Computed values

Formula, Symmetry, System, Method, Remark, Result, lab value
Hf2Zr2CN3, Cmmm, -, DFT (r2SCAN), -, heat of formation -1.76 eV atom⁻¹, -
wurtzite GaN, P63mc, P on N's site next to Sc on Ga's site, hybrid DFT (HSE06), P_N–Sc_Ga(+6) can rearrange into a lower defect; P_N–Sc_Ga(+6) may not be converged, (+1/+6) thermodynamic transition level above the valence band edge 0.08 eV; (+1/+6) thermodynamic transition level below the conduction band edge 3.12 eV, -
Sn3(PO4)F3, R3, -, DFT (r2SCAN), -, average Sn Bader charge 1.55 e; average P Bader charge 3.87 e; average O Bader charge -1.53 e; average F Bader charge -0.80 e, -
ZnCoF6 (zinc cobalt fluoride), R-3, -, r2SCAN+U, -, energy offset ΔE to the next same-spin valence band 0.00 eV, -
intermetallic CoCu3, Cmcm, up-down-up-down spin configuration, HISS, doubtful: the result may owe much to the strain of another method's geometry, energy referenced to the solution from a parallel initial spin alignment -7.183 meV per Co atom, -
Mg2Ag3In, Cmmm, -, DFT (r2SCAN), -, calculated band gap 0.00 eV, -
intermetallic SrY2Mg3, P4/mmm, -, DFT (r2SCAN), -, Sr-4d N(E_F) per eV per Sr atom 0.83; Y-4d N(E_F) per eV per Y atom 1.40, -
chalcopyrite ZnSiN2, -, -, DFT (PBEsol), -, ε(0) 9.6, -
Pd6AuAl2, C2/m, -, DFT (r2SCAN), -, ρλ product along the least favorable axis 17.6 ×10⁻¹⁶ Ω m², -
TiMnFeSi (titanium manganese iron silicide), F-43m, -, DFT (r2SCAN), -, unscreened Drude plasma energy 2.83 eV; lowest plasmon excitation energy 21.41 eV; percentage of solar radiation absorbed by an opaque slab 49 %; light transmittance τ_v of a 10 nm layer 14 %; mean imaginary part of the interband dielectric function from 800 to 2500 nm 10, -
double perovskite Ba2ScSbO6, -, -, hybrid DFT (HSE06), -, calculated band gap 5.44 eV, "band gap = 4.2 eV (powder, diffuse reflectance)"
Na2ReO3 (sodium rhenium oxide), P6_3/mcm, evaluated at temperature T = 600 K, DFT (r2SCAN), -, median heat-carrier MFP 11 nm; κ-weighted median phonon speed 2.3 km/s; median lifetime of heat-carrying phonons 4.4 ps, -
intermetallic Ca2Zn16Al, R3m, -, DFT (r2SCAN), -, real part of the dielectric constant at a wavelength of 633 nm -7.3; imaginary relative permittivity (2nk) at 633 nm 36, -
CaRhSn2, Cmcm, -, DFT (r2SCAN), -, resistivity ρ at 300 K 20.0 uOhm cm, -
BaMg2Ag3, Cmcm, -, DFT (r2SCAN), -, density of electronic states at ε_F 0.49 per eV per atom, -
Na5Ni6O12, P1, -, r2SCAN+U, -, electron effective mass at 11° from [11−1] 1.9 mₑ; electron effective mass at 17° from [101] 3.2 mₑ; electron effective mass at 13° from [1−1−1] 7.0 mₑ, -
intermetallic Sr2In6Sn, P-3m1, -, DFT (PBEsol), doubtful, DOS within ~0.2 eV of E_F 0.455 states/eV per atom, -
Ba6BiI5 (barium bismuth iodide), C2/m, -, r2SCAN+rVV10, -, mean atomic volume 42.5 Å³/atom, -
intermetallic Y4NiIn3, P4/mmm, -, DFT (r2SCAN), -, "plasma frequency ω_p 3.94 eV; r.m.s. Fermi speed 5.23 ×10⁵ m/s; interconnect figure of merit ρλ 18.0 ×10⁻¹⁶ Ω m²; smallest intraband plasma frequency 3.14 eV; ω_p,max 4.29 eV; ρ_0λ along the best axis 15.5 ×10⁻¹⁶ Ω m²", -
TaZnGaAl, I-4m2, -, MACE-MPA-0 (machine-learned potential), -, lowest q = 0 optical phonon frequency ν_opt (minus sign if imaginary) 116.4 cm-1, -
I4/mmm ZrAl3(001) on P4/mmm Sr2Nb5O9(001), -, -, r2SCAN+rVV10, -, interface separation energy 2.07 J m-2; shortest distance across the interface 2.15 Å; contact potential difference Φ(film) − Φ(substrate) 1.28 eV, -
Tl2ReF7 (thallium rhenium fluoride), C2/c, -, DFT (r2SCAN), -, spontaneous magnetization 0.14 T, -
intermetallic HfCuZn, P-62m, -, DFT (r2SCAN), -, heat of formation -0.26 eV atom⁻¹, -
rhombohedral perovskite LaNiO3, -, "Ni-site Ge, site fraction 1/8", optB88-vdW, -, DOS within ~0.4 eV of E_F 0.296 states/eV per atom, -